Within r2SCAN meta-GGA, MnRhPt6 [P4/mmm, No. 123] is found to have a normalized volume derivative of the magnetic moment, (V/M)(dM/dV) of 0.85 and a K of 242 GPa.
Within r2SCAN meta-GGA, V8Al4CN3 [P-3m1] is found to have a normalized volume derivative of the magnetic moment, (V/M)(dM/dV) of 8.65 and a K of 175 GPa.
Within r2SCAN meta-GGA, VPd6Ag [P4/mmm, No. 123] is found to have a normalized volume derivative of the magnetic moment, (V/M)(dM/dV) of 2.62 and a K of 170 GPa.
CeZnGa [P63/mmc, No. 194] was studied in r2SCAN meta-GGA, where its normalized volume derivative of the magnetic moment, (V/M)(dM/dV) equals 0.15 and its K equals 59.2 GPa.
Eu3In2P4 [Pnnm] was studied in r²SCAN+rVV10, where its normalized volume derivative of the magnetic moment, (V/M)(dM/dV) equals 0.00 and its K equals 51.5 GPa.
Within r²SCAN+U, Ba4Ta3VO12 [Im-3m, No. 229] is found to have a normalized volume derivative of the magnetic moment, (V/M)(dM/dV) of 1.18 and a K of 163 GPa.
Within r2SCAN meta-GGA, Zr2FeCo3 [P63/mmc, No. 194] is found to have a normalized volume derivative of the magnetic moment, (V/M)(dM/dV) of 1.45 and a K of 150 GPa.
Within r2SCAN meta-GGA, Mo2Ni3Si Laves phase is found to have a normalized volume derivative of the magnetic moment, (V/M)(dM/dV) of 3.94 and a K of 260 GPa.
Within r2SCAN meta-GGA, Fe2RhPd [P4/mmm, No. 123] is found to have a normalized volume derivative of the magnetic moment, (V/M)(dM/dV) of 0.33 and a K of 190 GPa.
Within r2SCAN meta-GGA, Zr2CoH5 [P4/ncc, No. 130] is found to have a normalized volume derivative of the magnetic moment, (V/M)(dM/dV) of 1.15 and a K of 144 GPa.
Within r2SCAN meta-GGA, LaYCo4 [Pmmm, No. 47] is found to have a normalized volume derivative of the magnetic moment, (V/M)(dM/dV) of 0.89 and a K of 93.3 GPa.
Ta4Fe5Zn [P4/mmm] was studied in r2SCAN meta-GGA, where its normalized volume derivative of the magnetic moment, (V/M)(dM/dV) equals 2.40 and its K equals 189 GPa.
Within r2SCAN meta-GGA, V5MoFe2 [I4/mmm, No. 139] is found to have a normalized volume derivative of the magnetic moment, (V/M)(dM/dV) of 3.79 and a K of 150 GPa.
FeZn2 [Cmcm, No. 63] was studied in r2SCAN meta-GGA, where its normalized volume derivative of the magnetic moment, (V/M)(dM/dV) equals 0.50 and its K equals 119 GPa.
Within r²SCAN+U, CaTi3O(PO4)3 [P21/m] is found to have a normalized volume derivative of the magnetic moment, (V/M)(dM/dV) of 0.17 and a K of 80.8 GPa.
When FeAl (Pm-3m) is measured, the bulk modulus is 138 GPa (298 K, isothermal). Within r2SCAN meta-GGA, iron monoaluminide [R-3m, No. 166] is found to have a normalized volume derivative of the magnetic moment, (V/M)(dM/dV) of 0.71 and a K of 134 GPa.
Within r2SCAN meta-GGA, Ca2GaRhO6 [P21/c] is found to have a normalized volume derivative of the magnetic moment, (V/M)(dM/dV) of 0.06 and a K of 177 GPa.
Y3ScGa2 [Ibam] was studied in r2SCAN meta-GGA, where its normalized volume derivative of the magnetic moment, (V/M)(dM/dV) equals 0.12 and its K equals 59.7 GPa.
μ-Nb6Fe7 [R-3m, No. 166] was studied in r2SCAN meta-GGA, where its normalized volume derivative of the magnetic moment, (V/M)(dM/dV) equals 1.30 and its K equals 174 GPa.
In experiments on RuBr3 (alpha, rhombohedral honeycomb layered, R-3), the bulk modulus is 19.8 GPa (300 K, high-pressure synchrotron powder XRD). ruthenium(III) bromide [P63/mcm, No. 193] was studied in r²SCAN+rVV10, where its normalized volume derivative of the magnetic moment, (V/M)(dM/dV) equals 1.18 and its K equals 17.9 GPa.
Sr2RhTiO6 [Fm-3m, No. 225] was studied in r2SCAN meta-GGA, where its normalized volume derivative of the magnetic moment, (V/M)(dM/dV) equals 0.18 and its K equals 188 GPa.
L12 MnZn3 was studied in r2SCAN meta-GGA, where its normalized volume derivative of the magnetic moment, (V/M)(dM/dV) equals 0.80 and its K equals 94.8 GPa.
V3MnPd12 [P4/mmm, No. 123] was studied in r2SCAN meta-GGA, where its normalized volume derivative of the magnetic moment, (V/M)(dM/dV) equals 1.17 and its K equals 176 GPa.
Within r2SCAN meta-GGA, EuPdGe3 [I4mm, No. 107] is found to have a normalized volume derivative of the magnetic moment, (V/M)(dM/dV) of 0.03 and a K of 85.9 GPa.